Simulation summary

* 2H-LiNbS2 in P63/mmc, No. 194, under 6 GPa: DFT (PBEsol) electron effective mass 0.49 m_e
* As4BGa3 in P-43m, No. 215: DFT (PBEsol) volume 20.4 Å³/atom
* BiIr2S2Sb in P21, No. 4: r2SCAN+rVV10 shear modulus 92 GPa, Young's modulus 229 GPa
* AlO3Y in P3m1, No. 156, under 4.5 GPa: r2SCAN meta-GGA volume 11.6 Å³/atom [experiment: AlO3Y (P63/mmc) at ambient pressure: volume 12.34 Å³/atom (diffraction)]
* rock-salt silver iodide: PBE0@PBE calculated band gap 2.21 eV [experiment: AgI (phase not stated): band gap 2.8 eV (direct)]
* La2Ni3Zn14 in R-3m, No. 166: r2SCAN meta-GGA density 7.74 g/cm³, energy above competing phases -16 meV/atom, cohesive energy 2.56 eV/atom, states at Fermi level 0.43 per eV per atom
* HgO48Re12Sr6 in P422, No. 89: r2SCAN, of the electrons alone, at long wavelengths refractive index 1.596, birefringence 0.020
* O3ScU in Pnma, No. 62: r2SCAN+U volume 13.1 Å³/atom
* 4H-tin disulfide, 2D form, 2L: DFT-LDA cleavage energy 0.17 J/m2
* 1T-SSeTi, 2D form, 3L: r2SCAN+SOC (remark: doubtful: it includes the strain energy of another functional's geometry) cleavage energy 0.07 J/m2
* C2FeO6Rb in P-421m, No. 113: r2SCAN meta-GGA volume 18.5 Å³/atom
* SbScSrTe in P4/mmm, No. 123: HSE06 with spin-orbit coupling band gap by HSE06 with spin-orbit coupling 0.00 eV, inversion energy by HSE06 (negative if inverted) -0.12 eV, topological band gap by HSE06 0.00 eV
* radium azide (Ra(N3)2) in I422, No. 97: a fit to the RPA's screening (on r2SCAN's bands) inverse range of the screening 1.30 Å⁻¹
* ScSe2Tl in R-3m, No. 166: r2SCAN+rVV10 lowest optical vibration 48 cm⁻¹, highest vibration at Γ, with the longitudinal shift 296 cm⁻¹
* Ge(111) terminated with 2/3 CH3 and 1/3 H under +2.5% strain: DFT (PBEsol) grafting energy 0.304 eV per site
* C2MoNb in Pmm2, No. 25, (001) biaxial strain, ε = +1%: DFT (PBEsol) volume 10.9 Å³/atom
* As2FeMn3 in P-4m2, No. 115: r2SCAN meta-GGA density 6.80 g/cm³, cohesive energy 3.70 eV/atom, states at Fermi level 0.30 per eV per atom
* BeSiAsP in Cc: r2SCAN meta-GGA formation energy -0.37 eV/atom
* S3Si2Te in C2, No. 5: HSE06 hybrid DFT calculated band gap 2.95 eV
* beta-Li3N in P63/mmc, -3% uniaxial strain along [1-100]: DFT (PBEsol) longitudinal speed of sound in a polycrystal 8.978 km/s, transverse speed of sound in a polycrystal 5.391 km/s, elastic Debye temperature 877.7 K [experiment: unstrained Li3N (alpha, hexagonal, P6/mmm): Debye temperature 670 K (single crystal, calorimetric, heat-pulse relaxation calorimetry)]
* antifluorite magnesium silicide, (110) biaxial strain, ε = -1%: PET-OMAD-S (machine-learned potential) energy relative to the unstrained cell 1.580 meV/atom, mean in-plane stress, positive in tension -1.221 GPa
* FeNaO5P in P1, No. 1: r2SCAN+U calculated band gap 2.00 eV
* CaCd2 in Fd-3m, No. 227: r2SCAN meta-GGA width of the hyperbolic range of photon energy 0.00 eV, chroma C* 9, lightness L* 90, redness a* -7, yellowness b* 6, least plasma energy over polarisations 5.90 eV
* Ac2AuMgO6 in C2/m, No. 12: r2SCAN meta-GGA volume 13.6 Å³/atom